First-principles data

orthorhombic LiCaAs (space group Pnma) by DFT-r2SCAN => density 3.30 g/cc, formation energy with respect to competing phases -91 meV atom⁻¹, energy of cohesion 3.41 eV/atom
antifluorite Li2S (space group Fm-3m) by r²SCAN+rVV10 => formation enthalpy -1.51 eV/atom [experiment: formation enthalpy -106.9 kcal/mol (298 K)]
B2 nickel monoaluminide by WC => V/N 11.8 Å3/atom [experiment: volume 11.96 Å³/atom (diffraction)]
monoclinic MoSCl₃ (space group C2/c) by DFT-PBE => magnetic moment 0.00 μB per atom
HfO2: polar orthorhombic HfO2 with 1 N, 1 Y and 1 H added, and 1 Hf and 1 O removed, in charge state −1, structure 57269b by PBEsol => ΔE vs. initial structure -0.68 eV
trigonal HfWMoC₃ (space group P3m1) by DFT-PBEsol => density 12.70 g/cc, avg. NN distance r_NN 2.189 Å, cell length a 3.118 Å, c 7.678 Å, mean bond length between the Mo site and its 6 nearest neighbours 2.190 Å
LiMnO2 (space group Pmmn), double counting: following, kelvin: 600 by PBEsol+DMFT at 600 K, paramagnetic => DMFT bandgap E_g in the PM phase 1.8 eV, largest long-time local moment (z component, paramagnetic DMFT) 3.9 Bohr magnetons, largest equal-time local moment along one axis in DMFT 3.96 Bohr magnetons
trigonal Hg₂WS₂ (space group P3m1) by r²SCAN+rVV10 => density 10.14 g/cc, energy of cohesion 3.72 eV/atom
monoclinic Re₃BeAlSi₄ (space group Cm) by DFT (LDA) => attenuation length at a wavelength of 30.4 nm from time-dependent DFT 73.8 nm, attenuation length at a wavelength of 58.4 nm from time-dependent DFT 11.4 nm, R(30.4 nm) from TDDFT 0.34 %, R(58.4 nm) from TDDFT 43.9 %
monoclinic KSbS₃ (space group C2/c) by r²SCAN+rVV10 => formation enthalpy -0.56 eV/atom
SnS2 (space group P63/mmc) by DFT-HSE06 => calculated direct gap E_g^dir 2.53 eV [experiment: SnS2 (CdI2 type (C6), P-3m1): smallest direct gap 2.88 eV (direct transition, optical absorption)]
orthorhombic AgMgCl₃ (space group Cmcm) by DFT-r2SCAN => magnetic moment 0.00 μB per atom
tetragonal ScCu₃ (space group I4/mmm), (001)-oriented surface by DFT-r2SCAN => surface energy γ 1.65 J/m2
trigonal V₄Be₂C₅ (space group P-3m1) by DFT-r2SCAN => density 5.12 g/cc, formation energy with respect to competing phases 68 meV atom⁻¹, energy of cohesion 6.30 eV/atom, DOS at E_F 0.26 per eV per atom
MAX-phase V₂GeC by phonons alone in PBEsol, at 300 K => electronic mean free path ℓ at T = 300 K 4.9 nm
Li2TeO3 (space group C2/c), sheet, 2 layers by PBE+D3(BJ) => cleavage energy 0.44 J/m2
tetragonal zircon BVO (space group I4₁/amd) by DFT-r2SCAN => Fröhlich α_e 4.69, large-polaron binding energy E_p (electrons) 238.7 meV, mean longitudinal optical phonon energy ħω_LO 49 meV, ε_∞ (polaron model input) 5.34
hexagonal Hf₃NbB₈ (space group P6/mmm) by DFT-PBEsol => calculated band gap 0.00 eV
NaAu (space group Pm-3m) by DFT-r2SCAN => minimum ħω_p over polarizations 4.55 eV, total solar absorptance of a smooth, flat surface 45 %, LSPR quality factor −ε′/ε″ (λ = 555 nm) 0.00, reflectance R at λ = 555 nm 56 %, daylight transmittance at a film thickness of 10 nm 15 %, difference in reflectivity between polarization directions at a wavelength of 555 nm 0 points
TiMoC (space group I-4m2) by PW91 => formation enthalpy -0.44 eV/atom
SrFe2O4 (space group Cm) by r²SCAN+U => magnetic moment 0.00 μB per atom
cubic YScSn₆ (space group Fm-3m) by DFT-r2SCAN => density 6.98 g/cc, formation energy with respect to competing phases 121 meV atom⁻¹, energy of cohesion 3.76 eV/atom, DOS at E_F 0.71 per eV per atom
Na-doped SnS (10^19.7 cm⁻³) grown at 400 °C with an anion share of 1 by HSE (33% exact exchange) defect energies in mass action => log10 of the hole concentration in cm⁻³ 19.70, log10(compensating charge concentration [cm^-3]) 15.59, supersaturation in energy terms 0.0750 eV
zinc-blende Si₀.₅Ge₀.₅, -2.4% equibiaxial strain in (001) by Tersoff (force field) (remark: without LO-TO splitting) => maximum zone-center phonon frequency (no LO-TO splitting) 468 cm^-1 [experiment: Si0.5Ge0.5 (diamond-type random alloy, Fd-3m): highest zone-centre phonon 490 cm⁻¹ (film, 300 K, Raman scattering)]